[PET-OMat-S (machine-learned potential)] wurtzite cadmium(II) selenide, +1% equibiaxial strain in (10-10): volume per atom = 30.2 A^3/atom [experimental value: unstrained CdSe (P63mc): volume 28.05 Å³/atom (diffraction)]
[r²SCAN] V2GdLaO8 (space group I-4m2): calculated smallest direct band-gap energy E_g,dir = 3.38 eV
[r²SCAN] Hf3TaZn2 (space group P4/mmm): average Bader volume per Hf atom = 16.6 Å3, average Bader volume per Ta atom = 23.3 Å3, average Bader volume per Zn atom = 19.3 Å3
[r²SCAN] MgAu4Zn3 (space group Im-3m): magnetic moment per atom = 0.00 μB per atom
[HISS] Co3CdO4 (space group R-3m): magnetic moment per atom = 0.00 μB per atom
[MS0] BiCdBaBr (space group R-3m): volume per atom = 36.3 A^3/atom
[r²SCAN] In6ZrSc5 (space group Immm), (100) facet, In6ZrSc5-terminated, with In6ZrSc5 beneath: work function φ = 3.84 eV
[HSE] Ag3FeV2O8 (space group C2/c): highest Fe on-site moment magnitude within atom-centered spheres = 4.05 μB